| Compound | Space group | System | Functional | Result | expt. |
|---|---|---|---|---|---|
| magnesium mercury sulfide (MgHgS₂) | P-4m2, no. 115 | -1% biaxial strain in the (001) plane | PET-OMat-S (machine-learned potential) | strain energy 0.751 meV/atom; direction-averaged in-plane stress σ_ip (positive for tension) -0.495 GPa | - |
| TaW7 | Im-3m | - | PBEsol | bulk modulus B_0 314 GPa | - |
| half-Heusler LiZnN | - | -1.5% biaxial strain in the (111) plane | PBEsol | atomic volume 9 A^3/atom | unstrained LiZnN (F-43m): volume = 9.67 Å³/atom (diffraction) |
| potassium aluminum fluoride (KAlF₄) | P-62m, no. 189 | - | LDA | E_form -3.6 eV atom⁻¹ | - |
| stishovite (SiO2) | P42/mnm | - | PET-OMAD-S (machine-learned potential) | average lattice thermal conductivity at 300 K 80.97 W/mK; lattice contribution to the thermal conductivity normal to the c axis at 300 K 64.65 W/mK; κ_L,c(300 K) 113.6 W/mK; isotopically pure lattice thermal conductivity κ_pure at 300 K, averaged over x, y and z 82.76 W/mK | thermal conductivity = 80 W/(m K) (single crystal, 295 K, time-domain thermoreflectance) |
| α-BaZn2As2 | Pnma | - | self-consistent phonons (a learned potential corrected by r²SCAN, on DFT's structure as the potential relaxed it when warm) | volume at 300 K from SCPH with an r2SCAN-corrected machine-learned potential 23.49 A^3/atom; anharmonicity score σ^A at 300 K from SCPH using an r2SCAN-corrected MLIP 0.25 | volume = 23.19 Å³/atom (diffraction) |
| sodium thorium selenide (NaTh₂Se₆) | Pmm2, no. 25 | - | r²SCAN+rVV10 | flat-surface absorptance averaged over the solar spectrum 63 %; plasmonic figure of merit −ε′/ε″ at 633 nm 0.00; reflectivity R(λ = 633 nm) 36 %; 633 nm reflectivity contrast between light polarizations 44 points | - |
| TiWB₂O₈ | I-4, no. 82 | - | r2SCAN | crystallographic density D_x 6.76 g cm⁻³; formation energy with respect to competing phases 242 meV/atom; cohesion energy 6.40 eV atom⁻¹ | - |